Computed values

Formula	Space group	System	Method	Remark	Result	expt.
Al₆As	R-3m	Ge atom occupying an Al lattice site (Ge_Al) (next to 5 Al and 1 As), 8.33% Ge	PBE+D3(BJ)+SOC	doubtful: the average over energy may be far from the value at the Fermi level itself, and can even change the other way	density of states N(E) averaged over approximately EF ± 0.4 eV 0.253 states/eV per atom	-
LuZrTc₄	F-43m	-	r2SCAN	-	ΔEf -0.29 eV atom⁻¹	-
barium chlorate	Fdd2	-	r2SCAN	-	D_calc 3.30 g/cm^3; decomposition energy (negative if stable) 131 meV per atom; cohesive energy (E_coh) 3.28 eV atom⁻¹	-
hexagonal close-packed rhenium	-	(11-20)-oriented surface	PBE	-	work function φ 4.49 eV	work function 5.08 eV (single crystal, (11-20) face, clean surface, field emission)
La₂ScFeO₆	P4/mmm	at 6 GPa	PBE	doubtful	highest spin magnetic moment among all atomic sites 2.029 Bohr magnetons	-
Ag₂FeGaS₄	I-4	-	r2SCAN+rVV10	-	D_calc 4.63 g/cm^3; decomposition energy (negative if stable) 33 meV per atom; cohesive energy (E_coh) 3.82 eV atom⁻¹	-
lithium metaarsenate	Fddd	-	r2SCAN	-	D_calc 4.52 g/cm^3; decomposition energy (negative if stable) 50 meV per atom; cohesive energy (E_coh) 4.26 eV atom⁻¹	LiAsO3 (C2/c): density 3.66 g/cm³ (single crystal, pycnometry)
BP with Be impurities at 10^18.3 cm⁻³, grown at 1100 °C under conditions corresponding to 0.6 on a scale from anion-poor (0) to anion-rich (1)	-	-	VASP (PBEsol with hybrid band edges)	-	log10 hole carrier concentration (cm-3) 18.05; acceptor level measured from the valence-band edge 0.0792 eV; log₁₀(solubility/cm⁻³) 18.78; chemical potential excess over saturation -0.251 eV	-
lithium sulfide	I4/mmm	under -1% of biaxial strain in the (001) plane	r2SCAN+D3(BJ)	-	calculated width of the largest electronic gap close to EF 3.775 eV; calculated HOMO-LUMO energy gap ΔEHL 3.775 eV	-
CsSmGeS4	P21	-	PBE	-	volume 29.5 Å3/atom	-
zirconium nitride	Fm-3m	on the lattice of TiN	PBE	-	density of states N(E) averaged over approximately EF ± 0.2 eV 0.251 states/eV per atom; average electron speed at the Fermi level 12.53 10⁵ m/s	-
Zr₃CN₂	P-3m1	-	LDA	-	density of states N(E) averaged over approximately EF ± 0.2 eV 0.297 states/eV per atom	-
W₅Nb₃	R32	-	PET-OMat-S (machine-learned potential)	-	bulk modulus 231 GPa	-
ScAlN2	P4/mmm	-	PBEsol0	-	calculated minimum vertical band gap 2.421 eV	-
Cs₂PtH₆	Fm-3m	-	the Bethe-Salpeter equation (on r2SCAN's bands)	-	lowest singlet exciton binding energy from the Bethe–Salpeter equation 1.289 eV; E(first bright exciton) − E(S1) 407 meV; first bright exciton's total oscillator strength 4.73 per nm³; oscillator strength of the first bright exciton along its strongest polarization direction 4.7 per nm³; exciton singlet–triplet splitting 688.5 meV	-
LiNiZn	Cmmm	-	r2SCAN	-	volume 12.0 Å3/atom	-
Na₄CaBi₂	R-3m	-	HSE06	-	calculated Eg (direct) 0.47 eV	-
NaH₂SeI	Pmma	-	r2SCAN+rVV10	-	D_calc 3.11 g/cm^3; decomposition energy (negative if stable) 35 meV per atom; cohesive energy (E_coh) 2.55 eV atom⁻¹	-
Cs₂PbClF₃	I4mm	-	r2SCAN+rVV10	-	D_calc 4.88 g/cm^3; decomposition energy (negative if stable) 48 meV per atom; cohesive energy (E_coh) 3.82 eV atom⁻¹	-
MnTe	I4/mmm	-	r2SCAN+rVV10	-	highest magnetic moment on any atom 4.55 Bohr magnetons; saturation magnetisation μ_0M_s 0.21 T; abs((N_↑ − N_↓)/(N_↑ + N_↓)) at EF 22 %; energy gain of the FM state over the most stable alternative spin configuration -354.6 meV per magnetic atom	MnTe (P63/mmc): ordered moment 4.62 μB (for Mn, at 2 K, by neutron diffraction, on a single crystal)
In₂GaSb₃Te₉	-	2D slab	LDA	doubtful	EA 5.09 eV	-
VSe2I2	C2/m	-	r2SCAN+rVV10	-	current spin polarization along the optimal direction 0.0 %; largest altermagnetic splitting between spin-up and spin-down bands 0.00 eV; mean altermagnetic spin-splitting energy ⟨ΔE⟩ 0.000 eV	-
Ra2Pd2AuTl	Cm	(101) surface	r2SCAN	-	specific surface energy 0.45 J m⁻²	-
Ga₂TeSe	-	2D slab, two layers, turned 180°, Te over a hollow	LDA	-	bilayer binding energy 0.163 J m⁻²	-
Ni₃Rh₅Pt	Cmmm	-	r2SCAN	the magnetic order is undecided	magnetic moment per atom 0.44 μB per atom	-
sodium indate	R-3m	-	PBEsol	-	bulk modulus 100 GPa	-
PdPt3	Pm-3m	-	EAM (force field)	-	bulk modulus 284 GPa	-
MnCoB₄	Pmm2	(1 1 0)-oriented surface, 9.4 Å film	PBEsol	-	density of states N(E) averaged over approximately EF ± 0.2 eV 0.390 states/eV per atom	-
ReGa₃	Cmmm	-	PBE	-	current spin polarisation (positive for majority spin) 0.0 %	-
zinc-blende gallium phosphide	F-43m	+1% biaxial strain in the (001) plane	GW (G0W0 from PBEsol)	-	calculated Eg 1.87 eV	unstrained GaP (sphalerite, F-43m): band gap 2.24 eV (298 K)
RbAs	P2₁/c	-	r2SCAN	-	ΔEf -0.57 eV atom⁻¹	-
NaGaCr₂O₈	C2/m	-	r2SCAN	-	calculated Eg 2.49 eV	-